We ran DFT (r2SCAN) on MoPt in Pmma, orthorhombic and found that its volume per atom is 15 Å³/atom.

When Rb2ZnGeSe4 in P21 is calculated with r2SCAN+rVV10, the volume per atom is 30 Å³/atom.

When antifluorite Rb2Se (+1.2% (001) biaxial strain) is calculated with PET-MAD-S 1.6 (machine-learned potential), the volume per atom is 44 Å³/atom. Measurements on unstrained Rb2Se (Fm-3m) find a volume of 42.97 Å³/atom (diffraction).

We ran DFT (r2SCAN) on Sc2CrGa3 in P63/mmc, hexagonal and found that its volume per atom is 17 Å³/atom.

We ran r2SCAN+D4 on As3S6I in P1, triclinic and found that its volume per atom is 29 Å³/atom.

We ran r2SCAN+U+rVV10 on GaCrO3 in R3c, rhombohedral and found that its volume per atom is 10 Å³/atom.

We ran DFT (r2SCAN) on TaRuCN in P3m1, trigonal and found that its volume per atom is 11 Å³/atom.

When Ac3Cu3Sb4 in I-43d is calculated with DFT (r2SCAN), the volume per atom is 26 Å³/atom.